Calculated properties

[r2SCAN meta-GGA] CuAu-ordered InGaP2 (space group P-4m2): mean linear thermal expansion at 300 K = 5.3 ppm/K, mean linear thermal expansion from 300 to 1000 K = 6.0 ppm/K, fully quasi harmonic thermal expansion at 300 K = 5.4 ppm/K, mean Gruneisen parameter at 300 K = 0.74, thermal pressure at 300 K = 1.2 MPa/K, zero point swelling = 0.43 % of volume
[r2SCAN meta-GGA] Ba2SrCaS4 (space group Cmmm): mean electronic relative permittivity = 4.422, long-wavelength refractive index (mean over directions) = 2.103
[r2SCAN meta-GGA] La2PtSn (space group Amm2): electrons per atom (filled shells, La 5d) = 2.0, band centre from the Fermi level (filled shells, La 5d) = -1.97 eV, electrons per atom (filled shells, La 4f) = 0.2, band centre from the Fermi level (filled shells, La 4f) = -1.54 eV, electrons per atom (filled shells, Pt 5d) = 9.0, band centre from the Fermi level (filled shells, Pt 5d) = -3.06 eV
[r²SCAN+SOC] CrMg₂N₄Sr (space group Pmn2₁, #31), electrons: highest power factor over relaxation time (300 K) = 18 ×10¹⁰ W/(m K² s), highest power factor over relaxation time (600 K) = 31 ×10¹⁰ W/(m K² s), highest power factor over relaxation time (900 K) = 36 ×10¹⁰ W/(m K² s)
[r²SCAN with HSE06 band edges] diyttrium trisulfide (space group Pnma, #62), H at an interstitial site (Hᵢ), growth conditions most conducive to defect formation: formation energy with Fermi level at valence band top (charge +1) = 0.05 eV, formation energy with Fermi level at valence band top (charge -1) = 2.50 eV
[r2SCAN meta-GGA] Ba3Au2Al2 (space group Immm): electrons per atom (filled shells, Ba 5p) = 6.0, band centre from the Fermi level (filled shells, Ba 5p) = -14.20 eV, electrons per atom (filled shells, Au 5d) = 9.8, band centre from the Fermi level (filled shells, Au 5d) = -4.77 eV, electrons per atom (filled shells, Al 3p) = 2.8, band centre from the Fermi level (filled shells, Al 3p) = -2.01 eV
[r2SCAN meta-GGA] Cu₂NbPd (space group Pmmn, #59): mean Bader basin volume (Nb) = 13.4 Å³, mean Bader basin volume (Pd) = 17.0 Å³, mean Bader basin volume (Cu) = 12.7 Å³
[HSE06 hybrid DFT] CrErO₄ (space group I4₁/a, #88) (remark: 4f moments left out): sizes of the largest moments within atomic spheres (Cr) = 0.80 μB
[HSE06+SOC] MgP₂ (space group Cmce, #64): undoped conductivity over relaxation time (a, 900 K) = 0.0012 ×10¹⁸ per Ω m s, undoped conductivity over relaxation time (b, 900 K) = 0.0017 ×10¹⁸ per Ω m s, undoped conductivity over relaxation time (c, 900 K) = 0.00096 ×10¹⁸ per Ω m s
[DFT (PBEsol)] InN₃Sc₂ (space group Immm, #71), (010) in-plane biaxial strain of +0.8% (remark: without LO-TO splitting): highest zone-center phonon frequency = 530 cm⁻¹
[r²SCAN+rVV10] BaBr₆K₂Rb₃ (space group C2/m, #12): electrons per atom (filled shells, Br 4p) = 5.8, band centre from the Fermi level (filled shells, Br 4p) = -6.03 eV
[r²SCAN with HSE06 band edges] AsGe₂P₃Zn₂ (space group C2, #5), O-on-As substitution (O_As) (remark: further charges may be stable): zero phonon line (electron capture at charge +1) = 1.02 eV, relaxation energy (electron capture at charge +1) = 0.66 eV, mean phonon energy (electron capture at charge +1) = 13 meV, lower bound on the Huang Rhys factor (electron capture at charge +1) = 52.0, classical barrier to nonradiative capture (electron capture at charge +1) = 0.05 eV
[r²SCAN+U] Cl₉Cr₂LiTl₃ (space group P3̄m1, #164): formation energy = -1.40 eV per atom
[r2SCAN meta-GGA] Cd₂HgMgS₄ (space group I4̄2m, #121): median energy of the optical transitions = 6.095 eV
[HSE06 hybrid DFT] Sn5BiSe6 (space group C2/m): calculated band gap = 0.00 eV
[r²SCAN+rVV10] C5H6N6S4 (space group P-1): volume = 11.7 Å³ per atom [experimental value: volume = 12.37 Å³/atom (298 K, diffraction)]